Simulation summary

TM gives tetragonal ZrRh2Cu (P4/mmm, no. 123) an atomic volume of 14.7 A^3/atom.
HSE06 gives orthorhombic FeB (Cmcm, no. 63) (remark: doubtful) an atomic volume of 8.5 A^3/atom. When FeB (Pnma) is measured, the volume is 8.23 Å³/atom (300 K, diffraction).
r²SCAN+rVV10 gives trigonal Cu3AsP (P-3m1, no. 164) an atomic volume of 15.1 A^3/atom.
SevenNet-0 (machine-learned potential) gives tetragonal ordered Hf0.75Ti0.25O2 (P-4m2, no. 115) an atomic volume of 11.0 A^3/atom.